{"formula": "Co2LaMn", "sg": "R-3m, #166", "xc": "SevenNet-0 (machine-learned potential)", "elastic constant C44 [GPa]": 14.66, "Poisson's ratio (Hill average)": 0.378, "longitudinal speed of sound in a polycrystal [km/s]": 4.121, "transverse speed of sound in a polycrystal [km/s]": 1.827, "elastic Debye temperature [K]": 235.9}
{"formula": "ordered Sr2InZn3Sn1.5Ge2.5", "sg": "Fmm2, #42", "case": "-0.75% biaxial strain in the (001) plane", "xc": "hybrid DFT (HSE06)", "calculated band gap [eV]": 0.00}
{"formula": "BiRhY2", "sg": "P21/m, #11", "xc": "r2SCAN+rVV10", "mean Bader charge (Y) [e]": 1.62, "mean Bader charge (Rh) [e]": -1.87, "mean Bader charge (Bi) [e]": -1.38}
{"formula": "Si(111)/WSi2(110) heterointerface with Ga atoms occupying Si sites", "case": "1.95×10¹⁴ per cm²", "xc": "hybrid DFT (HSE06)", "remark": "a nearly equal site gives another shift; the contact is strongly strained; an idealized interface; the same calculation in r2SCAN failed its lab check", "energy relative to the main interface site (in place of Si, in the interior of Si) [eV]": 0.91, "energy relative to the main interface site (in place of Si, in the third atomic layer of Si) [eV]": 0.59, "energy relative to the main interface site (in place of Si, in the second atomic layer of Si) [eV]": -0.01, "energy relative to the main interface site (in place of Si, in the interior of WSi2) [eV]": 0.66}
{"formula": "TiPdPtGa", "sg": "F-43m", "xc": "hybrid DFT (HSE06)", "calculated band gap [eV]": 0.00}
{"formula": "Ge3Mo12Pt", "sg": "Pmmm, #47", "xc": "DFT (r2SCAN)", "formation energy [eV per atom]": -0.15}
{"formula": "HgCd4O5", "sg": "C2/m", "xc": "DFT (r2SCAN)", "vibrational free energy (50 K) [meV/atom]": 39, "vibrational free energy (100 K) [meV/atom]": 35, "vibrational free energy (200 K) [meV/atom]": 19, "vibrational free energy (298 K) [meV/atom]": -8, "vibrational free energy (600 K) [meV/atom]": -130, "vibrational free energy (1000 K) [meV/atom]": -351}
{"formula": "O5SbY2", "sg": "P-1, #2", "xc": "r2SCAN+rVV10", "volume [Å³ per atom]": 13.5}
{"formula": "Cl5Hg2Nb", "sg": "I4mm, #107", "xc": "r2SCAN+rVV10", "mean Bader basin volume (Hg) [Å³]": 32.7, "mean Bader basin volume (Nb) [Å³]": 12.4, "mean Bader basin volume (Cl) [Å³]": 29.7}
{"formula": "MgMo6O12(12-32) surface", "sg": "R-3, #148", "xc": "DFT (r2SCAN)", "surface energy [J/m²]": 2.00}
{"formula": "Sr2ScPd4Sb3", "sg": "P-4m2", "case": "121Sb Mössbauer spectrum", "xc": "DFT (r2SCAN)", "mean isomer shift against InSb [mm/s]": 1.66}
{"formula": "La2Rh2Ga", "sg": "C2/c", "xc": "DFT (r2SCAN)", "plasma frequency [eV]": 2.32, "rms Fermi velocity [×10⁵ m/s]": 3.31, "resistivity times mean free path [×10⁻¹⁶ Ω m²]": 33.3, "lowest plasma frequency [eV]": 2.18, "highest plasma frequency [eV]": 2.47, "resistivity times mean free path along best axis [×10⁻¹⁶ Ω m²]": 29.7}
{"formula": "BaGeO6Te", "sg": "P-6c2, #188", "case": "Ba vacancy, in the growth that favours it most", "xc": "r2SCAN with HSE06 band edges", "formation energy with Fermi level in mid gap [eV]": 3.31}
{"formula": "Au6GeZn8", "sg": "R-3, #148", "xc": "DFT (r2SCAN)", "calculated band gap with spin-orbit coupling [eV]": 0.00}
{"formula": "Ba2CuSn4Zn3", "sg": "P-4m2, #115", "xc": "DFT (r2SCAN)", "field gradient Vzz (Ba) [×10²¹ V/m²]": 2.99, "field gradient's asymmetry (Ba)": 0.80, "quadrupole coupling size (Ba) [MHz]": 17.1, "highest NQR line (Ba) [MHz]": 9.40, "field gradient Vzz (Cu) [×10²¹ V/m²]": -1.39, "field gradient's asymmetry (Cu)": 0.00}
{"formula": "Ba3P4Zn2", "sg": "C2/m, #12", "xc": "hybrid DFT (HSE06)", "calculated least direct gap [eV]": 0.31, "calculated band gap with spin-orbit coupling [eV]": 0.18, "calculated least direct gap with spin-orbit coupling [eV]": 0.31}
{"formula": "FeO6Pb2Ta", "sg": "Amm2, #38", "case": "neutral O vacancy (next to 1 Fe and 1 Ta), 30-atom cell", "xc": "DFT (r2SCAN)", "remark": "not the ground state", "mean outward shift of the defect site's first shell of neighbours [Å]": -0.046, "largest shift of a host atom [Å]": 0.293}
{"formula": "rhombohedral Bi2Te2Se(0001) with a trigonal Ge2As2Te5(0001) overlayer", "xc": "r2SCAN+rVV10", "work of separation [J/m²]": 0.32, "shortest distance across [Å]": 3.81}
{"formula": "AgIn5O8", "sg": "F-43m, #216", "xc": "DFT (r2SCAN)", "rms displacement along one axis at 0 K (Ag) [Å]": 0.047, "rms displacement along one axis at 0 K (In) [Å]": 0.035, "rms displacement along one axis at 0 K (O) [Å]": 0.055}
{"formula": "chalcopyrite As2CdSi", "case": "Li dopant on a Cd site, in the growth that favours it most", "xc": "r2SCAN with HSE06 band edges", "formation energy with Fermi level at valence band top (charge 0) [eV]": 0.76, "formation energy with Fermi level at valence band top (charge -1) [eV]": 0.78}
{"formula": "AgSe3SnY", "sg": "Cmcm, #63", "xc": "DFT (r2SCAN)", "electron mass (along b) [m_e]": 0.32, "electron mass (along a) [m_e]": 0.39, "electron mass (along c) [m_e]": 0.76}
{"formula": "TlNiTc2O8", "sg": "C2/m", "xc": "r2SCAN+U", "plasma frequency [eV]": 0.78, "rms Fermi velocity [×10⁵ m/s]": 1.16, "resistivity times mean free path [×10⁻¹⁶ Ω m²]": 101, "lowest plasma frequency [eV]": 0.57, "highest plasma frequency [eV]": 1.06, "resistivity times mean free path along best axis [×10⁻¹⁶ Ω m²]": 58.6}
{"formula": "DyS2Tl", "sg": "R-3m, #166", "xc": "r2SCAN+rVV10", "mean electron effective mass [electron masses]": 1.00}
{"formula": "AlBaCaF7", "sg": "P2/c, #13", "case": "p-type conduction", "xc": "r2SCAN + spin-orbit coupling", "remark": "The holes are so heavy that they may hop rather than move in bands, which the calculation assumes", "Seebeck coefficient at 900 K (doping 1e+18 per cm³) [μV/K]": 840, "Seebeck coefficient at 900 K (doping 1e+19 per cm³) [μV/K]": 643, "Seebeck coefficient at 900 K (doping 1e+20 per cm³) [μV/K]": 445, "Seebeck coefficient at 900 K (doping 1e+21 per cm³) [μV/K]": 254}
{"formula": "SrUVO6", "sg": "P312", "xc": "r2SCAN+U", "magnetisation [T]": 0.088}
{"formula": "2H-S2W", "xc": "r2SCAN+rVV10", "shear modulus [GPa]": 34.9, "Young's modulus [GPa]": 87.1, "Poisson ratio": 0.25, "density [g/cm³]": 7.48, "hydrostatic bulk modulus [GPa]": 35.0, "universal anisotropy index": 12, "experimental value": "density 7.5 g/cm³ (C7), bulk modulus 61 GPa; S2W (P63/mmc): Young's modulus 302.4 GPa (monolayer)"}
{"formula": "CoSi2Y", "sg": "P21/m, #11", "xc": "the RPA on formation and cohesion (on r2SCAN's orbitals)", "cohesive energy by the RPA [eV per atom]": 5.07}
{"formula": "rock-salt PbTe", "sg": "Fm-3m", "case": "+2.4% uniaxial strain along [111]", "xc": "r2SCAN+rVV10", "volume [Å³ per atom]": 34.6, "experimental value": "unstrained PbTe (Fm-3m): volume 33.60 Å³/atom (diffraction)"}
{"formula": "CeNaSTe", "sg": "R3m, #160", "xc": "hybrid DFT (HSE06)", "calculated band gap [eV]": 2.25}
{"formula": "β-P2Zn", "sg": "P21/c, #14", "xc": "DFT (r2SCAN)", "mean linear thermal expansion (1000 K) [ppm/K]": 8.3, "mean linear thermal expansion (1300 K) [ppm/K]": 8.4}
{"formula": "O3S", "sg": "P21/c, #14", "xc": "r2SCAN + spin-orbit coupling", "valence spin splitting [meV]": 0.00, "valence spin splitting coefficient α [eV Å]": 0.00, "conduction spin splitting [meV]": 0.00, "conduction spin splitting coefficient α [eV Å]": 0.00}
{"formula": "Ba2Cd2Cu2S5", "sg": "C2/m, #12", "xc": "DFT (r2SCAN)", "shear modulus [GPa]": 23.5, "Young's modulus [GPa]": 60.8, "Poisson ratio": 0.30, "density [g/cm³]": 5.13, "hydrostatic bulk modulus [GPa]": 48.0, "universal anisotropy index": 0.63}